Calculated properties

Task: estimate the r2SCAN0 result for alpha-Fe2O3 in R-3c.
Answer: spin moment per Fe atom 4.02 μB
In experiments on Fe2O3 (R-3c), the ordered moment is 5 μB (α, corundum, for Fe).

Task: estimate the PBE+D3 result for magnetoplumbite-type BaFe12O19 (remark: D3 may have made this false).
Answer: spin moment per Fe atom 3.54 μB and spin moment per O atom 0.39 μB
Experiment gives BaFe12O19 (P63/mmc) an ordered moment of 4.27 μB (single crystal, for Fe, 4 K, single-crystal neutron diffraction).